| formula | symmetry | case | observed | method | remark | calculated band gap E_g [eV] |
|---|---|---|---|---|---|---|
| β-LiAl | No. 227 | +1.5% uniaxial deformation along [111] | unstrained LiAl (NaTl type, Fd-3m): band gap = 0 eV (metallic, no gap) | DFT (PBE) | - | 0.00 |
| MgNiP | P213 | - | - | DFT (r2SCAN) | - | 0.00 |
| Na3Cu3P2 | No. 166 | - | - | DFT (r2SCAN) | - | 0.55 |
| Sr3Ag2O4Cl2 | No. 139 | - | - | DFT (r2SCAN) | - | 0.00 |
| Si7AsH7 | No. 1 | - | - | hybrid DFT (HSE06) | - | 2.59 |
| BaSr2SnSe4 | No. 123 | - | - | hybrid DFT (HSE06) | - | 1.06 |
| BeCdSSe | No. 156 | - | - | PBE0@PBE | - | 2.68 |
| ZrNCl | R-3m | - | band gap = 3.0 eV | hybrid DFT (HSE06) | - | 2.74 |
| α-NaFeO2-type SrHfN2 | - | - | - | hybrid DFT (HSE06) | - | 1.18 |
| Sc2O3 | No. 164 | - | Sc2O3 (cubic, Ia-3): band gap = 6.0 eV | B3LYP+D3(BJ)-ATM | - | 5.41 |
| In3O4F | No. 12 | start: HSE06 | - | GW (G0W0@HSE06) | - | 3.11 |
| TiRh8Cu3Sn4 | Pm-3m | - | - | DFT (r2SCAN) | - | 0.00 |
| LaPt | No. 194 | - | LaPt (Cmcm): band gap = 0 eV (a metal, no gap) | DFT (r2SCAN) | - | 0.00 |
| CsGaSnTe4 | No. 3 | - | - | r²SCAN+rVV10 | - | 0.32 |
| PbCl2-type EuCl2 | - | - | - | r²SCAN+rVV10 | - | 1.21 |
| B1 RbF | - | - | band gap = 10.3 eV (NaCl structure) | HSE06@PBE | - | 7.82 |
| hawleyite (CdS) | - | (110)-plane biaxial strain: +0.75% | unstrained CdS (sphalerite, F-43m): band gap = 2.42 eV (298 K) | DFT (LDA) | - | 0.90 |
| Cs3HgAsS | No. 186 | - | - | hybrid DFT (HSE06) | - | 1.81 |
| TiO2 | No. 62 | +2.25% shear, axes [100] and [001] | TiO2 (TiO2(B)): band gap = 3.0 eV (n-type) | GFN1-xTB (tight binding) | doubtful: it relaxed to a cell whose proportions differ from the given one's by over 8% | 2.13 |
| Ba2SiTe4 | No. 11 | - | - | G0W0 with spin-orbit coupling | - | 2.17 |
| Sb2SeS2 | Cm | - | Sb2SeS2 (alloy, Pnma): band gap = 1.42 eV (film, optical transmission) | hybrid DFT (HSE06) | - | 1.50 |
| Hf2ZrTiO8 | No. 82 | - | - | DFT (PBE) | - | 3.37 |
| KMnSb | No. 129 | - | - | hybrid DFT (HSE06) | - | 1.74 |
| Cu2AuSn | No. 225 | - | - | DFT (PBE) | - | 0.00 |
| alpha-WB | I41/amd | -3% biaxial strain in the (001) plane | unstrained WB (I41/amd): band gap = 0 eV (a metal, no gap) | PW91 | - | 0.00 |
| ordered Al0.5In0.5N | No. 166 | - | Al0.5In0.5N (alloy, wurtzite, P63mc): optical gap = 2.56 eV (film, sputtered on sapphire, degenerate n-type 10^20-10^21 cm-3, Burstein-Moss shifted) | hybrid DFT (HSE06) | - | 3.17 |
| Na3LaAl2P4 | No. 10 | - | - | hybrid DFT (HSE06) | - | 1.22 |
| RuCoIr2Si8 | Cmmm | - | - | DFT (PBEsol) | - | 0.00 |
| Lu3PbC | No. 221 | - | - | DFT (LDA) | - | 0.00 |
| GaAs | - | (111) biaxial strain, ε_∥ = +3%, ε_⊥ = 0 | unstrained GaAs (zincblende, F-43m): band gap = 1.42 eV (300 K, spectroscopic ellipsometry) | GW (G0W0@PBE) | doubtful: the gap is so narrow that the bands may be crossed or inverted | 0.14 |
| CsCu3Se2 | No. 164 | - | - | hybrid DFT (HSE06) | - | 2.84 |
| Na2TlAgF6 | R3 | - | - | DD-r²SCANH with spin-orbit coupling | - | 4.97 |